{"formula": "C15H13Cl3EuN3O", "sg": "P-1", "xc": "r²SCAN+rVV10", "electron effective mass at 2° from the b axis [m₀]": 31}
{"formula": "lanthanum copper oxide (LaCu2O4)", "sg": "I41/a, no. 88", "xc": "r2SCAN", "remark": "without LO-TO splitting", "highest-frequency Γ mode without LO–TO splitting [1/cm]": 612}
{"formula": "Cr/6H-SiC(000-1)", "xc": "r²SCAN with HSE06 band edges", "remark": "this method failed its lab check", "electron barrier height [eV]": 0.94, "hole barrier height [eV]": 1.97, "experiment": "Cr on SiC (6H): Schottky barrier for electrons = 1.15 eV (ex-situ measurement)"}
{"formula": "La21Mn8C12Sb7", "sg": "Fm-3m", "xc": "r2SCAN", "Mn-projected spin moment magnitude from a calculation with spin-orbit coupling [μB]": 2.38}
{"formula": "beta-trisilicon tetranitride", "case": "pair made of titanium replacing silicon and hydrogen in an interstitial position", "xc": "HSE06", "E_b for p-type limit, E_F = E_v (positive = bound) [eV]": 0.07, "E_b for E_F = E_v + E_g/2 (positive = bound) [eV]": 0.19, "E_b for neutral defects (positive = bound) [eV]": 1.26}
{"formula": "trilithium antimonide", "sg": "Pm-3n, no. 223", "xc": "revTPSS", "volume per atom [Å3/atom]": 18.0, "experiment": "Li3Sb (Fm-3m): volume = 17.64 Å³/atom (diffraction)"}
{"formula": "Fm-3m RbH(100) with a Fm-3m LiI(100) overlayer", "xc": "r²SCAN+rVV10 with HSE06 band edges", "valence band discontinuity ΔE_v (positive if higher in the film) [eV]": -1.11, "conduction band discontinuity ΔE_c (positive if higher in the film) [eV]": -0.0500}
{"formula": "SrFe2OSe2", "sg": "Pmmn, no. 59", "xc": "r2SCAN", "mean combined spin moment of each Fe atom and the polarization it induces [μB]": 4}
{"formula": "delafossite AgScO2", "case": "interstitial silver, in equilibrium with the phases into which the crystal would decompose", "xc": "r²SCAN with HSE06 band edges", "formation energy (charge 0, Fermi level at VBM) [eV]": 3.25, "formation energy (charge -1, Fermi level at VBM) [eV]": 6.21, "formation energy (charge -2, Fermi level at VBM) [eV]": 10.18}
{"formula": "MgZn4S3Se2", "sg": "R3m, no. 160", "xc": "PBEsol", "lowest zone-center optical phonon frequency (negative if imaginary) [1/cm]": 38.35, "direction-averaged optical dielectric constant": 6.111, "polarization-averaged long-wavelength refractive index": 2.472, "birefringence Δn (n_e − n_o)": -0.038}
{"formula": "Sc4PSe3", "sg": "Pm-3m, no. 221", "case": "+1% biaxial strain in the (111) plane", "xc": "LDA", "remark": "doubtful", "DOS within ~0.2 eV of E_F [states/eV per atom]": 0.465}
{"formula": "cesium thallium magnesium bromide (CsTlMgBr4)", "sg": "P21/m, no. 11", "xc": "r²SCAN+rVV10 shifted to the HSE06 gap", "energy at which direct absorption first reaches 1 per micrometre [eV]": 4.56, "calculated absorption onset relative to the band gap [eV]": 0.10, "energy at which direct absorption first reaches 10 per micrometre [eV]": 5.27, "absorption coefficient at 589 nm from direct transitions [per μm]": 0.00, "ideal solar cell efficiency for a 0.5 μm thick absorber with direct absorption only [%]": 0.0}
{"formula": "Ca3Zn2P4", "sg": "C2/m", "xc": "r2SCAN", "colour parameter L*": 65, "CIELAB a*": 0.00, "b* value": -6, "chroma C*": 6}
{"formula": "CaCu5-type GdFe5", "xc": "r2SCAN", "mean Gd Bader volume [Å3]": 17.2, "mean Fe Bader volume [Å3]": 14.7}
{"formula": "cadmium zinc selenide (CdZn4Se5)", "sg": "I-4m2, no. 119", "case": "lithium replacing zinc, site 4e at 0 0 0.39", "xc": "r²SCAN with HSE06 band edges", "acceptor level (0/-) above E_v [eV]": 0.08, "acceptor level (0/-) below E_c [eV]": 2.03}
{"formula": "intermetallic MnPtCu2", "sg": "P4/mmm, no. 123", "case": "at 2.5 GPa", "xc": "HISS", "magnetic moment per atom [Bohr magnetons per atom]": 1.19}